DFT results

* Ba4SbBr3 in No. 13: r²SCAN+rVV10 energy above hull 29 meV/atom, cohesive energy 3.86 eV/atom, states at Fermi level 0.48 per eV per atom, unenhanced Sommerfeld coefficient 9.04 mJ/(mol K²), density 4.98 g/cm³, formation energy with spin-orbit coupling -1.839 eV/atom
* Ca2MnAlO5 in No. 46: DFT-r2SCAN energy above hull 0.0 meV/atom, cohesive energy 5.78 eV/atom, states at Fermi level 0.07 per eV per atom, unenhanced Sommerfeld coefficient 1.53 mJ/(mol K²), density 3.75 g/cm³
* Sc5HfGa3 in P63/mcm: DFT-r2SCAN energy above hull 37 meV/atom, cohesive energy 4.39 eV/atom, states at Fermi level 0.78 per eV per atom, unenhanced Sommerfeld coefficient 16.47 mJ/(mol K²), density 5.62 g/cm³, formation energy with spin-orbit coupling -0.501 eV/atom
* SrYMg2Au4 in No. 166: DFT-r2SCAN energy above hull 42 meV/atom, cohesive energy 3.61 eV/atom, states at Fermi level 0.50 per eV per atom, unenhanced Sommerfeld coefficient 9.52 mJ/(mol K²), density 9.23 g/cm³, formation energy with spin-orbit coupling -0.746 eV/atom
* EuPd2Bi2 in No. 129: r²SCAN+rVV10 energy above hull 31 meV/atom, cohesive energy 3.90 eV/atom, states at Fermi level 0.53 per eV per atom, unenhanced Sommerfeld coefficient 6.30 mJ/(mol K²), density 10.55 g/cm³, formation energy with spin-orbit coupling -0.582 eV/atom
* Pt3AuSi6 in R-3m: DFT-r2SCAN energy above hull 36 meV/atom, cohesive energy 5.23 eV/atom, states at Fermi level 0.16 per eV per atom, unenhanced Sommerfeld coefficient 3.9 mJ/(mol K²), density 9.61 g/cm³, formation energy with spin-orbit coupling -0.382 eV/atom
* Zr2NbRu5B2 in No. 127: DFT-r2SCAN energy above hull 0.0 meV/atom, cohesive energy 6.85 eV/atom, states at Fermi level 0.27 per eV per atom, unenhanced Sommerfeld coefficient 6.3 mJ/(mol K²), density 9.65 g/cm³
* Ca2YScS4 in No. 10: DFT-r2SCAN energy above hull 42 meV/atom, cohesive energy 5.30 eV/atom, states at Fermi level 0.38 per eV per atom, unenhanced Sommerfeld coefficient 7.28 mJ/(mol K²), density 3.39 g/cm³
* CaRu2GeP in No. 107: DFT-r2SCAN energy above hull 0.0 meV/atom, cohesive energy 5.21 eV/atom, states at Fermi level 0.51 per eV per atom, unenhanced Sommerfeld coefficient 6.00 mJ/(mol K²), density 6.78 g/cm³
* Cu2PtO4 in No. 12: DFT-r2SCAN energy above hull 105 meV/atom, cohesive energy 4.15 eV/atom, states at Fermi level 0.21 per eV per atom, unenhanced Sommerfeld coefficient 3.43 mJ/(mol K²), density 8.26 g/cm³, formation energy with spin-orbit coupling -0.616 eV/atom
* HfPt2Al3 in No. 26: DFT-r2SCAN energy above hull 101 meV/atom, cohesive energy 5.70 eV/atom, states at Fermi level 0.39 per eV per atom, unenhanced Sommerfeld coefficient 5.52 mJ/(mol K²), density 10.78 g/cm³, formation energy with spin-orbit coupling -0.953 eV/atom
* Mg5Pt4Ag in No. 123: DFT-r2SCAN energy above hull 11 meV/atom, cohesive energy 4.18 eV/atom, states at Fermi level 0.22 per eV per atom, unenhanced Sommerfeld coefficient 5.3 mJ/(mol K²), density 10.5 g/cm³, formation energy with spin-orbit coupling -0.739 eV/atom
* V2Cr4Al3C3 in No. 15: DFT-r2SCAN energy above hull 51 meV/atom, cohesive energy 5.02 eV/atom, states at Fermi level 0.60 per eV per atom, unenhanced Sommerfeld coefficient 16.9 mJ/(mol K²), density 5.15 g/cm³
* Mg2ZrIn4 in No. 139: DFT-r2SCAN energy above hull 0.0 meV/atom, cohesive energy 2.94 eV/atom, states at Fermi level 0.26 per eV per atom, unenhanced Sommerfeld coefficient 4.27 mJ/(mol K²), density 5.90 g/cm³
* Ba2Ag5In4 in Fmmm: DFT-r2SCAN energy above hull 68 meV/atom, cohesive energy 2.84 eV/atom, states at Fermi level 0.42 per eV per atom, unenhanced Sommerfeld coefficient 10.9 mJ/(mol K²), density 7.28 g/cm³
* BaIr2Si2 in No. 14: DFT-r2SCAN energy above hull 0.0 meV/atom, cohesive energy 6.08 eV/atom, states at Fermi level 0.31 per eV per atom, unenhanced Sommerfeld coefficient 3.65 mJ/(mol K²), density 9.33 g/cm³, formation energy with spin-orbit coupling -0.939 eV/atom
* La2NiPtP2 in No. 187: DFT-r2SCAN energy above hull 17 meV/atom, cohesive energy 5.56 eV/atom, states at Fermi level 0.33 per eV per atom, unenhanced Sommerfeld coefficient 4.68 mJ/(mol K²), density 8.10 g/cm³, formation energy with spin-orbit coupling -1.392 eV/atom
* RhGe in Pnma: DFT-r2SCAN energy above hull 0.0 meV/atom, cohesive energy 5.22 eV/atom, states at Fermi level 0.46 per eV per atom, unenhanced Sommerfeld coefficient 2.18 mJ/(mol K²), density 9.65 g/cm³; vs experiment: Sommerfeld coefficient 3.54 mJ/(mol K²) (below 6 K, from the heat capacity, on a polycrystal), density 9.7 g/cm³ (experimental, not X-ray)
* LiCe2O2S2 in C2/m: DFT-r2SCAN energy above hull 33 meV/atom, cohesive energy 5.81 eV/atom, states at Fermi level 0.85 per eV per atom, unenhanced Sommerfeld coefficient 13.93 mJ/(mol K²), density 5.30 g/cm³
* VFe8 in No. 139: DFT-r2SCAN energy above hull 11 meV/atom, cohesive energy 4.73 eV/atom, states at Fermi level 0.55 per eV per atom, unenhanced Sommerfeld coefficient 11.70 mJ/(mol K²), density 7.80 g/cm³
* V6AuGe in Pm-3: DFT-r2SCAN energy above hull 17 meV/atom, cohesive energy 4.65 eV/atom, states at Fermi level 1.10 per eV per atom, unenhanced Sommerfeld coefficient 20.72 mJ/(mol K²), density 8.43 g/cm³, formation energy with spin-orbit coupling -0.256 eV/atom
* Mg2RuGa in P63/mmc: DFT-r2SCAN energy above hull 22 meV/atom, cohesive energy 3.35 eV/atom, states at Fermi level 0.47 per eV per atom, unenhanced Sommerfeld coefficient 4.40 mJ/(mol K²), density 5.20 g/cm³
* FeNb2S6 in No. 12: r²SCAN+rVV10 energy above hull 75 meV/atom, cohesive energy 5.04 eV/atom, states at Fermi level 0.17 per eV per atom, unenhanced Sommerfeld coefficient 3.51 mJ/(mol K²), density 4.17 g/cm³
* Mn2CuAl3 in Cmmm: DFT-r2SCAN energy above hull 9 meV/atom, cohesive energy 3.81 eV/atom, states at Fermi level 0.30 per eV per atom, unenhanced Sommerfeld coefficient 4.32 mJ/(mol K²), density 5.22 g/cm³